Simulation summary

With DFT-r2SCAN, we obtain for HfCoNiCu [Pmmm, orthorhombic] a mean Bader charge on hafnium atoms of 1.54 e, a mean Bader charge on cobalt atoms of -0.59 e, a mean Bader charge on nickel atoms of -0.58 e and a mean Bader charge on copper atoms of -0.37 e.
With DFT-r2SCAN, we obtain for TbPtIn [P-62m, hexagonal] a superconducting gap parameter Δ without local 4f moments of 0.52 meV, a superconducting gap spread without 4f moments of 38 %, a London penetration depth in the absence of 4f moments of 68 nm, a coherence length in the absence of 4f local moments of 85 nm, a γ (with electron-phonon mass enhancement) of 11 mJ/(K² mol of formula units) and a spin-summed density of states at the Fermi energy of 0.92 per eV per atom.
With DFT-r2SCAN, we obtain for SrZrSi2O7 [C2, monoclinic] a conduction-band Fröhlich electron–phonon coupling constant of 6.28, a Fröhlich α (holes) of 6.67 and an average longitudinal optical (LO) phonon energy of 63 meV.
With r2SCAN+SOC, we obtain for Sc3Hf2TiIr6 [Cmmm, orthorhombic] a density of electronic states g(E) within roughly 0.4 eV on either side of the Fermi level of 0.544 states/eV per atom.
With r2SCAN+rVV10, we obtain for KTlCaCl6 [P-31c, trigonal] a calculated minimum direct band gap of 3.06 eV and a calculated Eg^SOC of 3.04 eV.
Calculations on CsBaYCl6 [P-31c, trigonal] with r2SCAN+rVV10 yield a distance to the convex hull of 88 meV/atom, an E_coh of 4.38 eV per atom and a density ρ of 2.82 g cm⁻³.
Calculations on Sr7YbIr2O12 [R32, rhombohedral] with DFT-r2SCAN yield a local magnetic moment on Yb of 0.74 μ_B and a local magnetic moment on Ir of 0.29 μ_B.
With DFT-HSE06, we obtain for BiS2 [C2/m, monoclinic] (at 2 GPa) a longest S bond length in the first coordination shell of 2.800 angstrom and a volume change of -7.555 %.
Calculations on BaIrTeO6 [P312, trigonal] with r2SCAN and HSE06 yield a low-frequency dielectric constant of 9.8.
Calculations on Na3Nd2DySe6 [C2/m, monoclinic] with r2SCAN+rVV10 (remark: 4f levels left out) yield a distance to the convex hull of 3 meV/atom and a density ρ of 5.24 g cm⁻³.
Calculations on ScCo5P3 [Pnma, orthorhombic] with DFT-r2SCAN yield a principal EFG component Vzz at the Sc site of 0.80 ×10²¹ V/m², a (Vxx − Vyy)/Vzz at the Sc site of 0.87, a Sc quadrupolar coupling magnitude of 4.27 MHz and a Sc NQR frequency ν_NQR (highest line) of 0.840 MHz.
With DFT-r2SCAN, we obtain for Rb2Cu(CO3)2 [C2/m, monoclinic] a hole effective mass along the b axis of 1.3 m_e.
With r2SCAN+U, we obtain for RbFe(SeO3)(SeO4) [R-3m, rhombohedral] a total magnetic moment per atom of 0.00 μB per atom.
With r2SCAN+rVV10, we obtain for Ni2ZnSn2Pb2 [Cm, monoclinic] a density of electronic states g(E) within roughly 0.4 eV on either side of the Fermi level of 0.403 states/eV per atom and a Ni2ZnSn4–Ni2ZnPb4 mixing energy (R-3m endmembers as reference) of 22.71 meV/atom.
Calculations on YRhIrB2 [I-4m2] with DFT-r2SCAN yield a heat of formation of -0.77 eV per atom.
With DFT-PBEsol, we obtain for Ag2HgGeSe4 [Pmn2_1, orthorhombic] a heat of formation of -0.17 eV per atom.
Calculations on C14H20N2O10 [P-1] with r2SCAN+rVV10 yield a stiffness coefficient c24 of -6.5 GPa, a stiffness coefficient c25 of -0.6 GPa, a stiffness coefficient c26 of 11.8 GPa, a stiffness coefficient c34 of 1.5 GPa, a stiffness coefficient c35 of -2.8 GPa and a stiffness coefficient c36 of -1.9 GPa.
With DFT-r2SCAN, we obtain for CaPbIn2O6 [R3, rhombohedral] a conduction-band effective mass parallel to the ab plane of 0.25 m_e and a c-axis electron effective mass of 0.28 m_e.
With optB86b-vdW, we obtain for TaRh2Zn [Pmmm, orthorhombic] a density of electronic states g(E) within roughly 0.2 eV on either side of the Fermi level of 0.512 states/eV per atom and a mean Fermi speed of 4.909 10⁵ m/s.
Calculations on SrY2GeN4 [Cmcm, orthorhombic] with DFT-r2SCAN yield a pressure coefficient of the band gap dE_g/dP of 0.5 meV/GPa, a calculated band gap volume deformation potential of -0.07 eV, a calculated direct band gap deformation potential ∂Eg,dir/∂ln V of 0.53 eV and a bulk modulus of 136 GPa.
Calculations on LiMnSi2B12 [Pnma, orthorhombic] with DFT-r2SCAN yield a total magnetic moment per atom of 0.25 μB per atom.
Calculations on neutral antisite Hf on the Zr sublattice in HfZr2V2N5 [R-3m, rhombohedral] (40-atom cell) with DFT-r2SCAN (remark: doubtful) yield an average outward breathing displacement of the defect's nearest neighbours of -0.038 angstrom and a maximum atomic displacement in the host lattice of 0.054 angstrom.
With r2SCAN + spin-orbit coupling, we obtain for mobile electrons in Mg2OSe [Pmmn, orthorhombic] a Seebeck coefficient at 300 K and a carrier concentration of 1e+18 cm⁻³ of -328 μV/K, a Seebeck coefficient at 300 K and a carrier concentration of 1e+19 cm⁻³ of -155 μV/K and a Seebeck coefficient at 300 K and a carrier concentration of 1e+20 cm⁻³ of -75 μV/K.
Calculations on VPd3Pt4 [C2/m, monoclinic] with DFT-r2SCAN yield a bulk modulus of 228 GPa.
Calculations on Ti2TaNb [Pmm2] (1 + 1 superlattice) with MACE-MPA-0 (machine-learned potential) yield a Γ-point frequency of the computational cell's topmost phonon branch of 211.0 cm-1.
Calculations on a Gd-for-Sr substitution in SrHfSi3O9 [P-6c2, hexagonal] with r2SCAN with HSE06 band edges (remark: 4f levels left out) yield a donor level (0/+) above Ev of 5.42 eV.
With DFT-PBEsol, we obtain for a (100)-oriented RhCo5Ni2 surface [Pmmn, orthorhombic] (10.1 Å film) a work function of 5.14 eV.
With DFT-r2SCAN, we obtain for alpha-PbO2-type SnO2 a K0 of 200 GPa. Measurements on it find a bulk modulus of 208 GPa (powder, X-ray diffraction in a diamond anvil cell).
With DFT-r2SCAN, we obtain for a (010)-oriented In7Cr9S24 surface [Cm, monoclinic] (top layer In, then 2 S, InCr2S4, 2 S, Cr and CrS) an energy separation of unfilled surface states below the conduction-band bottom of 0.31 eV and a directionally averaged tensile surface stress of 0.4 N/m.
Calculations on Y2CoAl4Ge2 [I4/mmm, tetragonal] with DFT-r2SCAN yield an optical absorption per unit volume of a small spherical particle in water between 400 and 700 nm of 11 μm²/μm³ and an optical absorption per unit volume of a small spherical particle in water between 700 and 1350 nm of 5.3 μm²/μm³.
With DFT-r2SCAN, we obtain for a (10-11)-oriented Sr2RhRuO6 surface [R-3, rhombohedral] (top layer a half-occupied layer of Rh, then O, from the bulk band edges) a surface ionization potential (IP) of 4.06 eV.
With PET-OMAD-S (machine-learned potential), we obtain for ZnIr2Te4 [Fd-3m] a G_Hill of 27.83 GPa, a polycrystalline Young's modulus (Hill) of 74.38 GPa, a stiffness matrix element C11 of 120.2 GPa, a stiffness matrix element C12 of 53.32 GPa, a stiffness matrix element C44 of 24.61 GPa and an isotropic Poisson ratio (VRH) of 0.336.